Simulation summary

Formula  Symmetry  System  Functional  Result  expt.
V₂Ni₂PtPd  No. 25  -1% biaxial strain in the (100) plane  CHGNet 0.3.0 (machine-learned potential)  wavenumber of the lowest-lying optical phonon at the Brillouin zone centre (negative if imaginary) 33.75 1/cm  -
γ-copper monoiodide  -  -  GFN1-xTB (tight binding)  cell volume per atom 30 A^3/atom  volume = 27.74 Å³/atom (diffraction)
LiPbGdSe₃  No. 12  -  r²SCAN+rVV10  first-neighbor distance r(Li–Se) 2.62 Å; first-neighbor distance r(Gd–Se) 2.85 Å; first-neighbor distance r(Pb–Se) 3.06 Å  -
ZrTa₂  No. 194  -  r²SCAN  ⟨ε_2^inter⟩ (800–2500 nm) 49  -
Rh₂AuZn₉  No. 123  -  r²SCAN  spectral extent of optical hyperbolicity 0.00 eV; ⟨ε_2^inter⟩ (800–2500 nm) 50  -
Zr₄Fe₂Ga₅  No. 10  -  r²SCAN  orbital-resolved DOS at E_F for Zr 4d (eV⁻¹ per Zr atom) 0.68; orbital-resolved DOS at E_F for Fe 3d (eV⁻¹ per Fe atom) 0.46; orbital-resolved DOS at E_F for Ga 4s (eV⁻¹ per Ga atom) 0.020; orbital-resolved DOS at E_F for Ga 4p (eV⁻¹ per Ga atom) 0.23  -
MgInVO₄  No. 91  -  r²SCAN+U  calculated electronic band gap 1.3 eV  -
Li₃Al₂  No. 166  (0001) slab, terminated by a half-occupied layer of Li over Li and Al  r²SCAN  average surface stress (f_xx + f_yy)/2 (positive in tension) 0.4 N/m  -
AlB2-type MnB2  P6/mmm  (10-11) surface, ending in B over Mn  r²SCAN  E_vac − E_F 4.8 eV  MnB2 (P6/mmm): work function = 4.14 eV (probably effective work function, thermionic emission)
CuAlTeS  I212121  -  HSE06 + SOC  thermoelectric power of the undoped crystal parallel to the a axis at 900 K -294 μV/K; Seebeck coefficient S_b of the undoped material at 900 K -334 μV/K; intrinsic Seebeck coefficient along the c axis at 900 K -800 μV/K  -
Y₄AgZn₃  No. 166  -  r²SCAN  worst-axis resistivity scaling figure of merit ρ_0 × λ 18.3 ×10⁻¹⁶ Ω m²  -
LaLuS2  P4/mmm  -  GGA-PBEsol  calculated electronic band gap 0.0 eV  -
MgCr₂Al₁₀  No. 63  -  r²SCAN  Cr NQCC (absolute value) 6.94 MHz; Cr NQR frequency ν_NQR (highest line) 3.49 MHz  -
Ag₉ZnIn₂  No. 123  -  r²SCAN  real part of the dielectric function at 633 nm -21; imaginary dielectric function ε_2(633 nm) 7.5  -
TeSe2  P-1  -  r²SCAN+rVV10  enthalpy of formation 0.0 eV per atom  -
Li₆Cd₃In  No. 11  -  r²SCAN  bulk elastic modulus 31 GPa  -
BaCoF₅  No. 19  -  HSE  calculated E_g (direct) 4.27 eV  -
SrPdAl₃  No. 107  +1.12% shear strain between [001] and [110]  PET-OMat-S (machine-learned potential)  energy relative to the unstrained structure 0.285 meV atom⁻¹; τ_shear 0.400 GPa  -
ZrCo₄Cu  No. 216  -  r²SCAN  magnetic moment at the Zr site -0.41 Bohr magnetons; magnetic moment at the Co site 1.72 Bohr magnetons; magnetic moment at the Cu site -0.05 Bohr magnetons  -
lutetium orthoniobate  No. 13  interstitial Nb  r²SCAN with HSE06 band edges  number of singly occupied orbitals in the -1 charge state 0.00  -
CaGeTe₂  No. 6  -  r²SCAN+rVV10  C44 10.7 GPa; C55 10.3 GPa; C66 33.4 GPa; C15 1.1 GPa; C25 0.9 GPa; C35 -0.5 GPa  -
Fe₂Pt₈Au  No. 12  -  r²SCAN  calculated electronic band gap 0.0 eV  -
CaTlSbBr₂Cl₄  No. 5  -1.5% uniaxial strain along [001]  GGA-PBEsol  wavenumber of the lowest-lying optical phonon at the Brillouin zone centre (negative if imaginary) 22.11 1/cm; relative permittivity ε_r (electronic contribution, averaged over directions) 3.902; zero-frequency electronic refractive index (directional average) 1.975  -
BaRhRuO₆  No. 149  -  r²SCAN  C11 204 GPa; C12 122 GPa; C13 54.7 GPa; C33 97.4 GPa; C44 32.1 GPa; C15 14.6 GPa  -